{"compound": "hexagonal close-packed Re", "method": "r2SCAN", "longitudinal sound speed cl [km/s]": 5.49, "measured": "longitudinal speed of sound = 5360 m/s, or 5.36 km/s (hcp, 293 K)"}
{"compound": "Al5PBi2Sb2", "space_group": "R3m", "system": "+1.6% biaxial strain in the (0001) plane", "method": "GAM", "remark": "without LO-TO splitting", "maximum zone-center phonon frequency (no LO-TO splitting) [1/cm]": 396}
{"compound": "MgHgZn2S4", "space_group": "R3m", "method": "PBEsol", "lowest ω_opt(Γ) (< 0 if imaginary) [1/cm]": 30.78}
{"compound": "EuMg2Bi2", "space_group": "P-3m1", "method": "r2SCAN+rVV10", "m* of holes parallel to the (001) plane [m0]": 1.2, "effective hole mass along the crystallographic c axis [m0]": 11, "measured": "hole mass = 0.32 m_e (single crystal, density-of-states mass from room-temperature Seebeck and Hall data), hole mass = 0.71 m_e (powder, 300 K, Seebeck and Hall)"}
{"compound": "Rb3TiCl6", "space_group": "C2/c", "method": "r2SCAN+U+rVV10", "opposite-spin valence band edge below the VBM [eV]": 1.67, "energy separation between the spin-up and spin-down conduction band minima [eV]": 0.61}
{"compound": "MnCo3", "space_group": "Pm-3m", "method": "MACE-MPA-0 (machine-learned potential)", "remark": "without LO-TO splitting", "maximum zone-center phonon frequency (no LO-TO splitting) [1/cm]": 212}
{"compound": "La2Pt6GaSi", "space_group": "Pmmn", "method": "r2SCAN", "V/N [Å3/atom]": 19.9}
{"compound": "MgIn4Sn3", "space_group": "Immm", "method": "r2SCAN", "formation energy from the elements [eV atom⁻¹]": 0.07}
{"compound": "KLiPO3F·H2O", "space_group": "P21/c", "system": "at 300 K", "method": "r2SCAN", "lattice contribution to the thermal conductivity [W/(m K)]": 1.1, "lattice thermal conductivity without isotope scattering [W/(m K)]": 1.1, "κL at 100 nm grain size [W/(m K)]": 1.1, "phonon thermal diffusivity [mm²/s]": 0.52, "CV [MJ/(m³ K)]": 2.21}
{"compound": "CaAg(010) covered by ZrSiS(001)", "method": "r2SCAN+rVV10", "interface separation energy [J m-2]": 1.19, "closest atomic contact across the interface [angstrom]": 2.68, "contact potential difference [eV]": 2.08}
{"compound": "RbIrS2", "space_group": "P-3m1", "method": "MS1", "formation energy from the elements [eV atom⁻¹]": -0.62}
{"compound": "LiGdMnO3", "space_group": "Cmcm", "method": "r2SCAN+U", "electron density-of-states effective mass [m0]": 0.83, "effective conduction band density of states (300 K) [cm^-3]": 1.9e+19, "spacing of the two lowest conduction bands in the spin channel of the CBM [eV]": 2.79, "energy of the opposite-spin conduction band minimum above the CBM [eV]": 0.93, "mh* [m0]": 1.5, "density of states effective mass of holes [m0]": 2.4}
{"compound": "YPdF5", "space_group": "P-1", "method": "r2SCAN", "electron Fröhlich coupling constant": 8.92, "effective LO phonon energy ħω_LO [meV]": 41}
{"compound": "CdGeP2 chalcopyrite", "system": "oxygen-for-phosphorus substitution", "method": "r2SCAN with HSE06 band edges", "zero-phonon line for electron capture in charge state +1 [eV]": 0.86, "Franck–Condon shift for electron capture at charge +1 [eV]": 0.66, "avg. phonon energy (e⁻ capture at q = +1) [meV]": 11, "Huang–Rhys factor (lower bound) for electron capture in the +1 charge state": 58.0, "classical NMP barrier (e⁻ capture, initial charge state +1) [eV]": 0.01}
{"compound": "Ni2SiO4", "space_group": "Fd-3m", "system": "+1.6% biaxial strain in the (110) plane", "method": "r2SCAN", "lowest ω_opt(Γ) (< 0 if imaginary) [1/cm]": 158.4}
{"compound": "Nd(SO4)(OH)", "space_group": "P21/c", "system": "lanthanum-for-neodymium substitution, in the growth that favours it most", "method": "r2SCAN with HSE06 band edges", "remark": "further charges may be stable", "defect formation energy at mid-gap [eV]": 0.00}
{"compound": "FePtO3", "space_group": "R-3", "method": "r2SCAN", "remark": "not the ground state", "D_calc [g/cc]": 9.115, "average nearest-neighbour interatomic distance [angstrom]": 2.001, "a-axis length [angstrom]": 5.219, "unit-cell edge length c [angstrom]": 13.85, "⟨d⟩ from the Fe site to its 6 NNs [angstrom]": 2.091}
{"compound": "Sc4ZnC2Bi", "space_group": "P-6m2", "method": "r2SCAN", "density of states at the Fermi level [per eV per atom]": 0.43}
{"compound": "CaMg(PO4)F", "space_group": "C2/c", "method": "r2SCAN", "shear modulus [GPa]": 46.2, "Young's modulus [GPa]": 121, "Poisson ratio": 0.30, "D_calc [g/cc]": 3.26, "hydrostatic bulk modulus [GPa]": 99.5, "AU": 2.7, "measured": "density = 3.27 g/cm³ (isokite)"}
{"compound": "TiB2(10-11) covered by VB2(10-11)", "method": "r2SCAN+rVV10", "interface separation energy [J m-2]": 6.19, "closest atomic contact across the interface [angstrom]": 1.74, "contact potential difference [eV]": 0.0974}
{"compound": "Ti4Pt", "space_group": "R-3m", "method": "v2-sregTM", "electronic DOS in a window of about ±0.2 eV centered on the Fermi energy [states/eV per atom]": 1.321}
{"compound": "t-ZrO2", "method": "HSE06", "V/N [Å3/atom]": 11.2, "measured": "volume = 11.13 Å³/atom (diffraction)"}
{"compound": "HfNi/ZrO2 stack", "method": "r2SCAN", "remark": "a learned potential made the glass", "vacuum WF of the gate electrode with the dielectric removed [eV]": 3.73, "W_sep (unrelaxed) [J m-2]": 3.71}
{"compound": "YBi2O4Br", "space_group": "P4/mmm", "method": "r2SCAN", "electron Fröhlich coupling constant": 1.40, "Eb (electron polaron) [meV]": 63, "conduction-band polaron mass [m0]": 0.34, "hole Fröhlich coupling constant": 2.76, "hole polaron binding energy [meV]": 128, "effective LO phonon energy ħω_LO [meV]": 44}
{"compound": "TiCu2Al on GaAs(001)", "method": "r2SCAN", "interfacial energy per unit area (γ_int) [J m-2]": 0.85}
{"compound": "SrCuZn3", "space_group": "Cmcm", "method": "r2SCAN", "reflectance at a wavelength of 450 nm [%]": 74, "reflectance at a wavelength of 550 nm [%]": 75, "reflectance at a wavelength of 633 nm [%]": 75, "reflectance at a wavelength of 650 nm [%]": 76}
{"compound": "CeAgCl5", "space_group": "C2/c", "method": "r2SCAN+rVV10", "hole band mass in a direction inclined at 14° to [001] [m0]": 3.1, "hole effective mass along the b axis [m0]": 9.7, "hole effective mass mh* at 14° from the (100) normal [m0]": 13}
{"compound": "Ti4CSb2", "space_group": "Pbam", "method": "r2SCAN", "color coordinate L*": 74, "CIELAB a*": -1, "yellowness (b*)": 5, "metric chroma C*ab": 5}
{"compound": "2H-MoSe2", "space_group": "P63/mmc", "system": "iron-for-molybdenum substitution", "method": "r2SCAN+rVV10 with HSE06 band edges", "remark": "The perfect crystal gains by a distortion that a defect or a carrier set off in another calculation, so it is probably unstable at 0 K, and these numbers are for the undistorted form", "charge-state transition level (1+/0) referenced to the VBM [eV]": 0.33, "charge-state transition level (1+/0) under the CBM [eV]": 1.14, "charge-state transition level (0/1-) referenced to the VBM [eV]": 0.84, "charge-state transition level (0/1-) under the CBM [eV]": 0.63, "charge-state transition level (1-/2-) referenced to the VBM [eV]": 1.15, "charge-state transition level (1-/2-) under the CBM [eV]": 0.32}
{"compound": "Ag2SiS3", "space_group": "Cc", "method": "r2SCAN", "electric field gradient Vzz at Si [×10²¹ V/m²]": -3.90, "electric field gradient asymmetry η at the silicon nucleus": 0.59}
{"compound": "Sn4Zn2Se5Te", "space_group": "P3m1", "system": "on the lattice of Hg4Zn2Se5Te", "method": "r2SCAN", "average nearest-neighbour interatomic distance [angstrom]": 2.625, "⟨d⟩ from the Sn site to its 4 NNs [angstrom]": 2.764}
{"compound": "IrNiSe4", "space_group": "C2/m", "system": "sheet, 1 layer", "method": "rVV10", "cleavage energy Ecl [J m-2]": 0.75}